DFT results

r2SCAN with spin–orbit coupling gives electron transport in RuAl₂ (space group Fddd) (remark: The undoped crystal's own electrons and holes change the coefficient by 10 μV/K or more up to 10¹⁹ per cm³ at 300 K, up to 10²⁰ at 600 K and up to 10²⁰ at 900 K, and the second set's often at heavier doping and lower temperature too. Those values, of which some even have their sign reversed, hang on the gap, and on giving electrons and holes the same relaxation time. HSE06 gives these bands a gap of 0.58 eV) a highest power factor over relaxation time (300 K) of 14 ×10¹⁰ W/(m K² s), a highest power factor over relaxation time (600 K) of 51 ×10¹⁰ W/(m K² s) and a highest power factor over relaxation time (900 K) of 92 ×10¹⁰ W/(m K² s).

r²SCAN predicts that Sc₃InP (space group Pm-3m) has a shear modulus of 53.1 GPa, a Young's modulus of 129 GPa, a Poisson ratio of 0.22, a density of 4.01 g/cm³, a hydrostatic bulk modulus of 76.1 GPa and a universal anisotropy index of 1.2.

HSE predicts that Mn₂FeZn (space group P4/mmm) (remark: doubtful: it relaxed to a cell whose proportions differ from the given one's by over 8%) has a lowest optical phonon at the zone centre (negative if imaginary) of 144.1 cm⁻¹.

r²SCAN gives SrNi₃Ga₂ (space group P6/mmm) a volume of 16 Å³ per atom.

r²SCAN predicts that LaNi₁₂ (space group I4/mmm) has a resistivity times mean free path along worst axis of 15.4 ×10⁻¹⁶ Ω m² and a spin polarisation of current of 73 %.

r2SCAN+U+rVV10 shifted to the HSE06 gap gives RbCoRuCl₆ (space group C2) a calculated onset above band gap of 0.12 eV, an onset of direct absorption at 10 per μm of 3.70 eV, a direct absorption at 589 nm of 0.00 per μm and an efficiency of an ideal solar cell 0.5 μm thick by direct absorption of 9.5 %.

r²SCAN predicts that Co₃Pd (space group P6₃/mmc) (alternating spin-up and spin-down (0001) planes) has a largest spin moment on one atom of 1.855 μB.

In the lab, SmCuO2 (R-3m) shows a volume of 16.51 Å³/atom (diffraction). r²SCAN predicts that delafossite SmCuO₂ has a volume of 16 Å³ per atom.

HSE gives NaMoTeO6 (space group P-31c) a calculated least direct gap of 1.83 eV.

HSE06 with spin–orbit coupling predicts that valence-band holes in Sn₂SiS₄ (space group P2₁/c) has a Seebeck coefficient at 300 K (doping 1e+18 per cm³) of 583 μV/K, a Seebeck coefficient at 300 K (doping 1e+19 per cm³) of 387 μV/K, a Seebeck coefficient at 300 K (doping 1e+20 per cm³) of 210 μV/K and a Seebeck coefficient at 300 K (doping 1e+21 per cm³) of 77 μV/K.

r²SCAN predicts that BaRuN₃ (space group Cmcm) has a states at the Fermi level of 0.30 per eV per atom.

HSE gives LiAgSrCl₄ (space group Imma) a calculated least direct gap of 4.72 eV and a calculated band gap with spin-orbit coupling of 4.66 eV.

r²SCAN gives Ba₂Pt₄CuZn₃ (space group P-4m2) an electrons per atom (filled shells, Ba 5p) of 6.0, a band centre from the Fermi level (filled shells, Ba 5p) of -13.08 eV, an electrons per atom (filled shells, Pt 5d) of 9.4, a band centre from the Fermi level (filled shells, Pt 5d) of -2.82 eV, an electrons per atom (filled shells, Cu 3d) of 9.8 and a band centre from the Fermi level (filled shells, Cu 3d) of -2.20 eV.

r²SCAN gives La₃AgAl₂ (space group P4/mmm) an electrons per atom (filled shells, La 5d) of 2.3, a band centre from the Fermi level (filled shells, La 5d) of -1.67 eV, an electrons per atom (filled shells, La 4f) of 0.1, a band centre from the Fermi level (filled shells, La 4f) of -1.05 eV, an electrons per atom (filled shells, Ag 4d) of 9.8 and a band centre from the Fermi level (filled shells, Ag 4d) of -4.94 eV.

r2SCAN with spin–orbit coupling predicts that electron transport in BaSeO₄ (space group Pnma) has a Seebeck coefficient at 300 K (doping 1e+18 per cm³) of -419 μV/K, a Seebeck coefficient at 300 K (doping 1e+19 per cm³) of -227 μV/K and a Seebeck coefficient at 300 K (doping 1e+20 per cm³) of -76 μV/K.

r²SCAN predicts that Ba₄Ga₅ (space group P6₃/mmc) has a resistivity times mean free path along worst axis of 39.4 ×10⁻¹⁶ Ω m².

r²SCAN gives AgPdSbO₄ (space group Imma) a mean Bader charge (Ag) of 0.70 e, a mean Bader charge (Pd) of 0.91 e, a mean Bader charge (Sb) of 2.97 e and a mean Bader charge (O) of -1.14 e.

r²SCAN predicts that Hf₃Co₂Ir (space group Cmmm) has an interband ε2 (0.5 eV) of 40, an interband ε2 (0.75 eV) of 26, an interband ε2 (1 eV) of 24, an interband ε2 (1.25 eV) of 18, an interband ε2 (1.5 eV) of 15 and an interband ε2 (2 eV) of 14.

r²SCAN gives RhIr₂Pt (space group Pmm2) a unscreened plasma energy of free electrons of 7.78 eV, a least unscreened plasma energy over polarisations of 6.99 eV, a plasmonic quality −ε1/ε2 at 633 nm of 0.96, a sunlight absorbed by an opaque piece of 18 %, a daylight through a 10 nm film of 10 % and a width of hyperbolic range of 0.00 eV.

r2SCAN+rVV10 gives Pd₂CrTe₆ (space group C2/m) a formation energy of -0.3 eV per atom.

r²SCAN gives Ag₂Cr₃TaS₈ (space group R-3m) a magnetic moment of 0.0 μB per atom.

r²SCAN predicts that VCoB₂ (space group Pnma) has a colour CIELAB (L*) of 78, a colour CIELAB (a*) of 1, a colour CIELAB (b*) of 4 and a colour CIELAB (C*) of 4.

HSE predicts that C₁₀H₉BrCuNS (space group P-1) has a calculated least direct gap of 3.24 eV and a calculated band gap with spin-orbit coupling of 3.19 eV.

r2SCAN+rVV10 with HSE06 band edges predicts that a Se vacancy in ordered Mg₀.₂₅Hg₀.₇₅Se (space group P-43m) (Δμ at the growth limit of lowest defect ΔHf) (remark: further charges may be stable) has a formation energy with Fermi level in mid gap of 0.77 eV.